Calculated properties

InTaF8 (R-3m)
functional: r2SCAN+rVV10
average volume per atom: 12.6 A^3/atom

W2Ti2S7Se (P3m1), +1.5% biaxial strain in the (0001) plane
functional: HSE06+D3(BJ)
average volume per atom: 18.1 A^3/atom

ordered Sn₃Sb₀.₅As₃.₅ (#148)
functional: r²SCAN
average volume per atom: 23.9 A^3/atom

NaLiSe (#131)
functional: TPSS
average volume per atom: 22.8 A^3/atom

TiO₂ (#152)
functional: r²SCAN
average volume per atom: 18.0 A^3/atom
observed: TiO2 (P42/mnm): volume = 10.38 Å³/atom (diffraction)

Cm₃Ta₂N₆ (#139)
functional: r²SCAN
average volume per atom: 14.3 A^3/atom

Sc₄IrIn₃ (#123)
functional: r²SCAN
average volume per atom: 20.9 A^3/atom

MnPuO4 (Cmmm)
functional: r2SCAN+U
average volume per atom: 12.3 A^3/atom

Y₂SbSe (#59)
functional: r²SCAN
average volume per atom: 26.9 A^3/atom

KZn4SbO7 (P63mc)
functional: r²SCAN
average volume per atom: 12.5 A^3/atom
observed: volume = 12.50 Å³/atom (293 K, diffraction)

TiNbGe (#139)
functional: r²SCAN
average volume per atom: 17.0 A^3/atom

C17H17NO (P21)
functional: r2SCAN+rVV10
average volume per atom: 9.0 A^3/atom

ordered Hg₀.₂Mg₀.₄Zn₀.₄Se₀.₂Te₀.₈ (#8)
functional: GGA-PBEsol
average volume per atom: 30.1 A^3/atom

Ga₂₄WB₇N₃₂ (#1)
functional: r²SCAN
average volume per atom: 10.3 A^3/atom

Ir₃PtCu₂B₃ (#38)
functional: r²SCAN
average volume per atom: 11.4 A^3/atom

Si₂Se (#63)
functional: optB86b-vdW
average volume per atom: 22.9 A^3/atom

TiMoS₂Te₂ (#187)
functional: rVV10
average volume per atom: 22.6 A^3/atom

In3AlPAs3 (Pmm2), at 2 GPa
functional: DFT-LDA
average volume per atom: 24.5 A^3/atom

Ni₂PdSe₄ (#65)
functional: r²SCAN
average volume per atom: 18.0 A^3/atom

Zr₂CuPdAl₂ (#12)
functional: SevenNet-0 (machine-learned potential)
average volume per atom: 16.9 A^3/atom

Bi2Sb3 (Cm)
functional: r2SCAN+rVV10
average volume per atom: 32.7 A^3/atom

Ti₃WNi₂ (#123)
functional: r²SCAN
average volume per atom: 14.3 A^3/atom

AgZrF5 (Immm)
functional: r²SCAN
average volume per atom: 17.8 A^3/atom

RbO₂Cl (#63)
functional: r²SCAN
average volume per atom: 20.0 A^3/atom